First-principles data

According to r²SCAN + SOC, Tb2SnS5 in Pbam (remark: The undoped crystal's own electrons and holes change the coefficient by 10 μV/K or more up to 10¹⁹ per cm³ at 600 K and up to 10²⁰ at 900 K, and the second set's often at heavier doping and lower temperature too. Those values, of which some even have their sign reversed, hang on the gap, and on giving electrons and holes the same relaxation time. r2SCAN usually makes a gap too narrow. In the DFT code and without spin-orbit coupling, HSE06 gives these bands a gap of 0.93 eV) has a S (undoped, τ ∝ 1/DOS, 300 K) of -763 μV K⁻¹, a S (undoped, τ ∝ 1/DOS, 600 K) of -386 μV K⁻¹ and a S (undoped, τ ∝ 1/DOS, 900 K) of -260 μV K⁻¹. According to r2SCAN, a (001) slab of BeGeAsP in I212121 (top layer a half-occupied layer of As, then BeGe) has a surface energy of 1.09 J/m^2. At the r2SCAN level, FeSn in C2/m shows a net μ_spin (SOC) of 2.44 μB per formula unit. According to PBEsol, a (100) slab of Pb5S3SeTe in Imm2 (thickness t = 6.4 Å) has a work function Φ of 4.32 eV. According to PBEsol+U, BaV3O8 in P21/m has an electronic dielectric constant of 5.17, an ε_ion of 12.2, a n of 2.27, a birefringence of 0.205, a sub-gap reflectivity R of 0.151 and an αe of 22.1 Å³ per formula unit. At the HSE06 level, HgCdTeSe in R3m shows a theoretical bandgap energy of 0.40 eV. At the HSE06 level, SiGe in Amm2 (+4.5% shear strain between [100] and [001]) (remark: without LO-TO splitting) shows a maximum zone-center phonon frequency (no LO-TO splitting) of 494 1/cm. Measurements on Si0.5Ge0.5 (diamond-type random alloy, Fd-3m) find a highest zone-centre phonon of 490 cm⁻¹ (film, 300 K, Raman scattering). According to r²SCAN+rVV10 with HSE06 band edges, chlorine incorporated on the selenium sublattice in HfSe3 in P21/m (site 2e, (x, y, z) = (0.74, 0.25, 0.45), μ limit with the lowest defect E_form) (remark: further charges may be stable) has an E_form at the VBM (q = +1) of 0.18 eV and an E_form at the VBM (q = 0) of 1.09 eV. At the r²SCAN+rVV10 level, a Nb4N5(100) (I4/m)/Ni2In3(10-10) (P-3m1) junction shows a work of separation of 1.96 J/m^2, a shortest interatomic distance across the interface of 1.82 Å and a CPD of -1.20 eV. At the r2SCAN level, Zr2AgAu in Pmma shows a density of states at the Fermi energy including spin-orbit interaction of 0.53 per eV per atom. At the revTPSS level, Nb4CoGa in P4/mcc shows a volume per atom of 16.1 Å³ per atom. At the r2SCAN level, Sb2ScAlO6 in R3m shows a unit-cell parameter a of 5.612 Å, a cell length c of 14.33 Å, a crystal density of 5.246 g cm⁻³, a nearest-neighbor distance averaged over all atoms of 1.955 Å, a d_min(Sc–first shell) of 1.999 Å and a largest Sc–ligand distance in the first coordination shell of 2.251 Å. According to HSE06 + SOC, conduction-band electrons in BaLaAgTe2Se in Cmcm has a S at carrier concentration 1e+18 cm⁻³ and T = 600 K of -510 μV K⁻¹, a S at carrier concentration 1e+19 cm⁻³ and T = 600 K of -314 μV K⁻¹ and a S at carrier concentration 1e+20 cm⁻³ and T = 600 K of -138 μV K⁻¹. According to r²SCAN+rVV10, Mg5Se4S in R-3m has a volume per atom of 19.7 Å³ per atom. At the r²SCAN+U level, Rb2NiPd3F12 in C2 shows a ΔE to next VB (same spin) of 0.02 eV. According to r²SCAN+U and HSE06, Gd3FeO6 in Cmc21 has a highest longitudinal piezoelectric constant e of 0.24 C/m², a longitudinal d_max of 2.2 pC/N, a largest piezoelectric shear constant d of 5.2 pC/N, a hydrostatic piezoelectric strain coefficient (magnitude) of 0.2 pC/N, a longitudinal g_max of 16.0 mV m/N and a max. thickness-mode k² of 0.2 %. At the HSE06 level, gallium incorporated on the silicon sublattice next to sulfur incorporated on the oxygen sublattice in α-quartz SiO2 (remark: Ga_Si–S_O(+3) has rearranged away from the named sites; Ga_Si–S_O(+3) may not be converged) shows a (+3/+2) triple donor level above the valence band of 0.70 eV and a (+3/+2) triple donor level below the conduction band of 7.08 eV. At the r2SCAN level, IrGe in P63/mmc shows a near-Fermi-level density of states (DOS, window half-width ≈ 0.2 eV) of 0.344 states/eV per atom and a Fermi velocity averaged over the Fermi surface of 8.740 10⁵ m/s. According to r²SCAN+rVV10, C34H32N2S2 in P-1 has a me* of 1.30 m₀. At the r²SCAN + SOC level, conduction-band electrons in K3NO4 in Pnma shows a S at carrier concentration 1e+18 cm⁻³ and T = 900 K of -566 μV K⁻¹, a S at carrier concentration 1e+19 cm⁻³ and T = 900 K of -369 μV K⁻¹ and a S at carrier concentration 1e+20 cm⁻³ and T = 900 K of -182 μV K⁻¹. According to r2SCAN, Ti3Pd2Pt in P4/mmm has a maximum sphere-projected spin moment of 0.64 μB. At the r2SCAN level, Al3CrZr24N32 in P-3m1 (remark: the magnetic order is undecided) shows a magnetic moment of 0.04 μB/atom. At the WC level, a 2D form of Ge2S3Te (+0.8% equibiaxial in-plane strain) shows a work function Φ of 5.43 eV. According to r²SCAN+rVV10, NOCl in P21/c has a me* of 3.80 m₀. At the r²SCAN+rVV10, against HSE06's band edges level, interstitial carbon in Bi3O2Se3 in I4/mmm shows an energy separation between the deepest defect level and the nearest band edge of 0.17 eV. At the r2SCAN level, Ti3Au2Ga in P4/mmm shows a mean interband ε″ (800–2500 nm) of 31. At the G0W0 from r²SCAN level, pyrite-type OsS2 in Pa-3 (r2SCAN-optimized structure) shows a theoretical smallest valence-to-conduction band separation at the same k-point of 0.80 eV. According to r2SCAN, Sn2Nb2O7 in C2/m has a pressure dependence ∂νi/∂P of the highest-frequency vibration of -2.3 cm-1/GPa, a Grüneisen constant of the highest-frequency vibration of -0.15 and an elastic bulk modulus of 57 GPa. At the r²SCAN+U+rVV10 level, monoclinic CrCl3 shows a me* of 4.70 m₀. At the r2SCAN level, Ba3P4O13 in P-1 (at 300 K) shows a phonon thermal conductivity for a grain size of 100 nm of 0.68 W m⁻¹ K⁻¹ and an isochoric volumetric heat capacity of 1.84 MJ/(m³ K). According to r2SCAN, neutral interstitial hydrogen in CoPd2Ni2 in I4/mmm (supercell size: 25 atoms, reference: pure elements) has a defect formation energy of 0.16 eV. According to r2SCAN, Hf2AuN in Cmcm has a nearest-neighbour Hf–N distance of 2.23 Å and a nearest-neighbour Au–Au distance of 2.76 Å.